With r2SCAN, for the best-conducting or the mean polarisation, we obtain for Li2PtH2 (space group I4/mmm) (wavelength: 633, thickness: 10) a first plasmon energy E_p (best-conducting or mean polarisation) of 3.60 eV. With DFT-PBE, we obtain for trirutile-type Li2TiF6 a density ρ of 2.89 g/cm^3, an energy relative to the most stable decomposition products of -68 meV/atom and an atomization energy per atom of 4.97 eV/atom. Calculations on beta-brass (CuZn) (-1% biaxial strain in the (111) plane) with DFT-r2SCAN yield an electronic DOS in a window of about ±0.2 eV centered on the Fermi energy of 0.234 states/eV per atom, a mean carrier speed at the Fermi energy of 13.93 10⁵ m/s, a ħω_p (directional average) of 9.905 eV, an ω_p (basal plane) of 9.919 eV, a free-carrier plasma energy in the c direction of 9.879 eV and a ⟨ρλ⟩ (orientational average) of 7.087 10⁻¹⁶ Ω m². With PBEsol, fully quasi-harmonic, we obtain for Li3NdBi2 (space group P-3m1) a fully quasi-harmonic average linear thermal expansivity at 300 K using the PBEsol functional of 23.4 ×10⁻⁶ K⁻¹. With PBE+D3(BJ), we obtain for a 2D slab of ZrTe2 (two layers, turned 180°, Te over Te) an electronic DOS in a window of about ±0.2 eV centered on the Fermi energy of 0.306 states/eV per atom and a bilayer binding energy of 0.317 J m-2. Calculations on the (0 0 1) surface of BiS2 (space group C2/m) (4.4 Å film) with DFT-PBE yield a surface ionisation energy of 5.58 eV. With DFT-PBEsol, we obtain for zinc-blende CdTe (space group F-43m) (+1.5% biaxial strain in the (111) plane) a V/N of 34.5 Å³ per atom. Measurements on unstrained CdTe (F-43m) find a volume of 34.01 Å³/atom (diffraction). Calculations on Cs2SrI6 (space group P4/mnc) with DFT-PBE yield a calculated direct gap E_g^dir of 0.55 eV. Calculations on B2 CsBr with DFT-PBE yield a ΔH_f of -1.77 eV/atom. In the lab, it shows a formation enthalpy of -94.3 kcal/mol, or -2.04 eV/atom (CsCl type, 298 K). With r2SCAN+rVV10, we obtain for the (1 1 0) surface of NaZnAs (space group F-43m) a surface ionisation energy of 3.53 eV. Calculations on Rb2SnTeO6 (space group P-31c) with r2SCAN+rVV10 yield a K_0 of 75 GPa. With DFT-HSE06, we obtain for CaYbO2 (space group R-3m) a calculated bandgap energy of 1.10 eV.